Computed values

* NbFeMn₂O₆ (R3, no. 146): r2SCAN+U isochoric specific heat capacity (298 K) 0.558 kJ/(kg K)
* Re7B3 (P63mc): DFT-r2SCAN bulk modulus K 389 GPa; vs measured: bulk modulus = 390 GPa (high-pressure X-ray diffraction)
* ScY₄As₅ (I4/m, no. 87): DFT-r2SCAN E_form -1.75 eV atom⁻¹
* Be₂MgRb₂Se₄ (C2/m, no. 12): DFT-r2SCAN average atomic basin volume of rubidium from Bader analysis 27.4 Å^3, average atomic basin volume of magnesium from Bader analysis 6.2 Å^3, average atomic basin volume of beryllium from Bader analysis 2.5 Å^3, average atomic basin volume of selenium from Bader analysis 37.8 Å^3
* Np₃NaRb₃S₈ (R3̄m, no. 166): r2SCAN+rVV10 conduction-band effective mass 6.10 m_0
* CdMgTe₂ (Amm2, no. 38), temp. 300 K: r2SCAN+rVV10 lattice thermal conductivity 2.3 W m-1 K-1, lattice contribution to thermal conductivity in the isotopically pure limit 2.4 W m-1 K-1, lattice thermal conductivity κ_L for 100 nm grains 1.4 W m-1 K-1, lattice thermal diffusivity 2.0 mm²/s, isochoric volumetric heat capacity 1.17 MJ/(m³ K), mode-heat-capacity-weighted average anharmonic linewidth as a percentage of frequency 2.0
* ZnPtTeO6 (P-31c): DFT-r2SCAN electron Fröhlich parameter α_e 1.25, polaronic binding energy of a conduction electron 60 meV, electron polaron mass 0.50 m_0, average LO phonon energy 47 meV
* WPtAgAl (F-43m): TM E_form 0.28 eV atom⁻¹
* In₂SrSe₄ (Fddd, no. 70), Seᵢ defect: r2SCAN+rVV10 with HSE06 band edges (remark: further charges may be stable) ZPL position for hole capture by a center of charge -2 1.52 eV, d_FC (hole capture, initial charge state -2) 0.63 eV, mean phonon energy of the q → q + 1 hole-capture transition with q = -2 10 meV, lower bound on the electron–phonon coupling strength (Huang–Rhys S) for hole capture at defect charge -2 61.7, classical nonradiative hole-trapping barrier (defect charge -2 before capture) 0.32 eV, PL peak position for radiative hole capture by the -2 charge state 0.89 eV
* B2 AlIr (Pm3̄m, no. 221), electrons: r2SCAN + SOC (remark: The undoped crystal's own electrons and holes change the coefficient by 10 μV/K or more up to 10²¹ per cm³ at 300 K, up to 10²¹ at 600 K and up to 10²¹ at 900 K, and the second set's often at heavier doping and lower temperature too. Those values hang on the overlap, and on giving electrons and holes the same relaxation time. HSE06 gives these bands no gap) peak τ-scaled power factor σS²/τ at 300 K 0.44 ×10¹⁰ W/(m K² s), peak τ-scaled power factor σS²/τ at 600 K 2.5 ×10¹⁰ W/(m K² s), peak τ-scaled power factor σS²/τ at 900 K 7.3 ×10¹⁰ W/(m K² s)
* Zn₁₁FeHf (C2/m, no. 12): DFT-r2SCAN average atomic basin volume of hafnium from Bader analysis 16.4 Å^3, average atomic basin volume of iron from Bader analysis 13.0 Å^3, average atomic basin volume of zinc from Bader analysis 14.3 Å^3
* Al₅P₃As₂ (Cm, no. 8), P = 2 GPa: DFT-HSE06 computed VBM–CBM gap 2.06 eV
* Pt₂NbTi (P4/mmm, no. 123): DFT-r2SCAN ε_2 at 3 eV excluding the intraband (Drude) term 17, ε_2 at 5 eV excluding the intraband (Drude) term 13
* Ga₂SbS₄ (I4/m, no. 87), (001) biaxial strain, ε = +0.8%: DFT-r2SCAN lowest zone-centre optic mode frequency (negative when imaginary) -39.47 1/cm
* sulvanite-type copper niobium selenide: r2SCAN + SOC undoped electrical conductivity over relaxation time at 900 K 0.0011 ×10¹⁸ per Ω m s
* V2O5 (C2/m): r2SCAN+rVV10 computed VBM–CBM gap 1.91 eV; vs measured: V2O5 (orthorhombic Pmmn): optical gap = 2.08 eV (powder, 300 K, UV-vis diffuse reflectance)